Simulation summary

Q: What does DFT (PBEsol) give for CdCl$_3$Na (R-3)?
A: The elastic stiffness constant C$_{33}$ is 36.20 GPa, the elastic stiffness constant C$_{44}$ is 9.91 GPa, the ν (Hill average) is 0.351, the longitudinal wave speed c$_L$ in a polycrystal is 3.584 km s⁻¹, the v$_t$ (polycrystal) is 1.718 km s⁻¹ and the elastic-constant Debye temperature T$_D$ is 198.2 K.

Task: estimate the DFT (PBEsol) result for Hf$_5$Pd$_3$ (P4/mmm).
Answer: elastic stiffness constant C$_{33}$ 182.9 GPa, elastic stiffness constant C$_{44}$ 69.71 GPa, ν (Hill average) 0.345, longitudinal wave speed c$_L$ in a polycrystal 3.988 km s⁻¹, v$_t$ (polycrystal) 1.942 km s⁻¹ and elastic-constant Debye temperature T$_D$ 245.2 K

Q: What does r²SCAN+D3 give for rock salt NNb?
A: The elastic stiffness constant C$_{33}$ is 733 GPa, the elastic stiffness constant C$_{44}$ is 74.8 GPa and the elastic stiffness constant C$_{66}$ is 74.8 GPa.
When NNb (Fm-3m) is measured, the C44 is 117 GPa (295 K, neutron scattering).

Q: What does AM05 give for bcc Nb?
A: The elastic stiffness constant C$_{33}$ is 265 GPa, the elastic stiffness constant C$_{44}$ is 19.0 GPa and the elastic stiffness constant C$_{66}$ is 19.0 GPa.
When it is measured, the C44 is 29 GPa (bcc).

Task: estimate the DFT (PBEsol) result for HfNb$_2$Ru$_6$Ta$_3$ (P4mm).
Answer: elastic stiffness constant C$_{33}$ 326.7 GPa, elastic stiffness constant C$_{44}$ 79.97 GPa, ν (Hill average) 0.350, longitudinal wave speed c$_L$ in a polycrystal 5.166 km s⁻¹, v$_t$ (polycrystal) 2.479 km s⁻¹ and elastic-constant Debye temperature T$_D$ 331.4 K

Task: estimate the r2SCAN meta-GGA result for Ga2AlBSb4 (P-42m).
Answer: elastic stiffness constant C$_{33}$ 99.46 GPa, elastic stiffness constant C$_{44}$ 49.48 GPa, ν (Hill average) 0.234, empirical Vickers hardness estimate 6.126 GPa, longitudinal wave speed c$_L$ in a polycrystal 4.706 km s⁻¹ and v$_t$ (polycrystal) 2.773 km s⁻¹

Task: estimate the HSE03+SOC result for Br$_6$CaInMgNa (R3).
Answer: elastic stiffness constant C$_{33}$ 29.49 GPa, elastic stiffness constant C$_{44}$ 10.58 GPa, ν (Hill average) 0.324, longitudinal wave speed c$_L$ in a polycrystal 3.135 km s⁻¹, v$_t$ (polycrystal) 1.601 km s⁻¹ and elastic-constant Debye temperature T$_D$ 169.3 K

Task: estimate the rev-vdW-DF2 result for cubic Cl$_3$CsPb.
Answer: elastic stiffness constant C$_{33}$ 58.0 GPa, elastic stiffness constant C$_{44}$ 5.1 GPa and elastic stiffness constant C$_{66}$ 5.1 GPa
In experiments on Cl3CsPb (Pm-3m), the C44 is 5.04 GPa (by ultrasound).